Laboratory data

Cs2ZnGe3Se8 (P212121, Z = 4, 293 K, diffraction) | measured | volume of the unit cell 1688 Å³, or 30.14 Å³ per atom
Tl2NaRhF6 (elpasolite, Fm-3m, 40 atoms per cell, powder) | measured | volume of the unit cell 619.8 Å³, or 15.49 Å³ per atom
ScN (rocksalt, Fm-3m, 8 atoms per cell) | measured | volume of the unit cell 91.25 Å³, or 11.41 Å³ per atom
V2PC (P63/mmc, 8 atoms per cell, powder X-ray diffraction) | measured | volume of the unit cell 89.63 Å³, or 11.20 Å³ per atom
CdH3NO5 (Pbca, Z = 8, diffraction) | measured | volume of the unit cell 835.1 Å³, or 10.44 Å³ per atom
Cr2Mg3Al18 (E phase, Fd-3m, Z = 8) | measured | volume of the unit cell 3068 Å³, or 16.67 Å³ per atom
K3Sb2Au3 (R-3m, hexagonal axes, Z = 3, diffraction) | measured | volume of the unit cell 715.9 Å³, or 29.83 Å³ per atom
SrCo2As2 (I4/mmm, Z = 2) | measured | volume of the unit cell 183.2 Å³, or 18.32 Å³ per atom
CdSe (wurtzite, P63mc, Z = 2) | measured | volume of the unit cell 112.2 Å³, or 28.05 Å³ per atom
K2PtBr6 (K2PtCl6 type, cubic, Fm-3m, 36 atoms per cell, X-ray powder diffraction) | measured | volume of the unit cell 1083 Å³, or 30.09 Å³ per atom
CeCoIn5 (P4/mmm, 7 atoms per cell, powder X-ray diffraction) | measured | volume of the unit cell 161.4 Å³, or 23.05 Å³ per atom
CaAu4Cd2 (I4/mmm, Z = 2, single crystal, single-crystal X-ray diffraction) | measured | volume of the unit cell 277.9 Å³, or 19.85 Å³ per atom